Simulation summary

| compound | space group | method | remark | bulk modulus [GPa] | measured |
|---|---|---|---|---|---|
| NaCrP2S6 | Fdd2 | r2SCAN | - | 23 | - |
| hexagonal CuFeRh<sub>2</sub>O<sub>5</sub> | P6<sub>3</sub>/mmc | r²SCAN+U | - | 201 | - |
| tetragonal CsPb<sub>2</sub>Br<sub>5</sub> | - | BLYP | - | 7 | bulk modulus 11.5 GPa (tetragonal layered, high-pressure diffraction) |
| tetragonal BaLaMg<sub>2</sub>Rh | P4/mmm | r2SCAN | - | 40 | - |
| orthorhombic Nb<sub>2</sub>PtNi<sub>3</sub> | Pmm2 | PET-OMat-S (machine-learned potential) | - | 205 | - |
| tetragonal Zr<sub>2</sub>MoIn | P4/mmm | r2SCAN | - | 123 | - |
| tetragonal CuIrO<sub>4</sub> | I4<sub>1</sub>md | r2SCAN | - | 218 | - |
| rhombohedral Sc<sub>4</sub>Ag<sub>2</sub>ZnIn | R-3m | r2SCAN | - | 83 | - |
| C15 TaV2 | Fd-3m | BLYP | - | 184 | bulk modulus 200 GPa (C15, at low temperatures) |
| orthorhombic perovskite SrZrO<sub>3</sub> | Pnma | r2SCAN | - | 160 | bulk modulus 157 GPa (powder, quoted from McKnight et al. and Knight and Bull) |
| Hf2ZrTa3Cu2 | I4mm | PBEsol | doubtful: it relaxed to a cell whose proportions differ from the given one's by over 8% | 151 | - |
| tetragonal PdAg<sub>2</sub>Zn<sub>5</sub> | I4/mmm | r2SCAN | - | 118 | - |